crystal  space group  system  functional  V/N [Å³/atom]  experiment
La$_2$MoO$_6$ (lanthanum molybdenum oxide)  I$\bar{4}$2m, No. 121  -  HSE06  16  volume = 14.85 Å³/atom (diffraction)
PdRb$_2$F$_3$Br  Amm2, No. 38  -  HSE06  24  -
LiMg$_2$AlO$_4$ (lithium magnesium aluminum oxide)  I$\bar{4}$2m, No. 121  -  AM05  11  -
Ir$_6$SiGe  I$\bar{4}$2m, No. 121  -  PBEsol  14  -
CdZnCu$_4$Ge$_2$Se$_8$  Amm2, No. 38  -  BEEF-vdW  24  -
Sc-Ir-Ga compound ScIrGa$_5$  P4/mmm, No. 123  -  r²SCAN  17  -
MnSnSbO6  C2/c  -  r²SCAN+U  11  -
BiIF$_2$  P$\bar{3}$m1, No. 164  -  r²SCAN+rVV10  23  -
MgV$_3$P$_4$O$_{14}$  P2$_1$/c, No. 14  -  r²SCAN+U  11  -
C$_6$H$_{12}$N$_2$O$_8$  P$\bar{1}$, No. 2  at 4 GPa  r²SCAN+D3(BJ)-ATM  7  C6H12N2O8 (P-1) at ambient pressure: volume = 8.99 Å³/atom (120 K, diffraction)
Sc-Ir-Pd compound Sc$_4$Ir$_3$Pd  P4/mmm, No. 123  -  r²SCAN  17  -
Sr-Mg-Ir compound SrMg$_3$Ir  P4/nmm, No. 129  -  r²SCAN  26  -